First-principles data

1. Cs₂RbPtAu intermetallic in P3m1: HSEsol computed band gap 1.50 eV
2. InGaN₂ (indium gallium nitride) in R-3m, -1% biaxial strain in the (0001) plane: DFT (PBEsol) computed band gap 0.59 eV; vs experiment: In0.5Ga0.5N (alloy, wurtzite, P63mc): band gap = 1.75 eV (film, 295 K, optical absorption)
3. Al₄As₃P in P-43m: GW (G0W0 from PBE) computed band gap 1.89 eV
4. PbSnAs₂ (lead tin arsenide), 2D sheet: DFT (PBE) computed band gap 0.60 eV
5. NaInCl₂ (sodium indium chloride) in P4/mmm: hybrid DFT (HSE06) computed band gap 1.59 eV
6. Ra₂SrHf₃O₉ (radium strontium hafnium oxide) in Fmmm, start: HSE06: GW (G0W0 from HSE06) computed band gap 6.25 eV
7. TiSiS in I4/mmm: DFT (r2SCAN) computed band gap 0.00 eV
8. LuWSe₂Br₃ in P-3: hybrid DFT (HSE06) computed band gap 1.62 eV